DFT results

Q: What does DFT (PBE) give for rhombohedral Al3P3N8 (R-3m)?
A: The formation energy from the elements is -0.58 eV/atom.

Q: What does r2SCAN+rVV10 give for ScAu2In (Fm-3m)?
A: The average volume per atom is 18.8 Å3/atom.
When it is measured, the volume is 18.73 Å³/atom (diffraction).

Q: What does r2SCAN meta-GGA give for monoclinic TlCl3 (thallium chloride) (C2/m)?
A: The ρ_calc is 4.34 g/cm³, the energy relative to competing phases is -91 meV per atom and the cohesive energy Ec is 2.37 eV/atom.
Experimentally, TlCl3 (C2/m) has a density of 4.7 g/cm³ (monoclinic) and a cohesive energy of 2.23 eV per atom (heats of formation).

Task: estimate the PET-OMAD-S (machine-learned potential) result for rock-salt SrTe (Fm-3m).
Answer: bulk modulus 32 GPa
When SrTe (Fm-3m) is measured, the bulk modulus is 40 GPa (powder, high-pressure X-ray diffraction).

Q: What does r2SCAN, of the electrons alone, at long wavelengths give for tetragonal Na2TiSi4O11 (I4)?
A: The n is 1.642 and the birefringence is 0.044.
Experimentally, Na2TiSi4O11 (narsarsukite, I4/m) has a refractive index of 1.612 (at 589 nm, tetragonal).

Q: What does r2SCAN meta-GGA give for tetragonal K4Ca2Co9Ni4Sb (I4/mcm) (remark: the magnetic order is undecided)?
A: The magnetic moment per atom is 0.91 Bohr magnetons per atom.

Q: What does r2SCAN+rVV10 give for vacancy-ordered double perovskite K2PdCl6 (Fm-3m)?
A: The calculated energy band gap is 1.24 eV.

Q: What does DFT (PBEsol) give for Ca4Ga3Si5 (Pmm2) (wavelength: 555, thickness: 10)?
A: The minimum plasma energy over polarizations is 3.11 eV, the principal plasma energy ratio ħω_p,mid/ħω_p,max is 0.77, the reflectivity at 555 nm is 42 %, the plasmonic figure of merit −ε′/ε″ at 555 nm is 0.00, the L* is 72 and the redness (a*) is -4.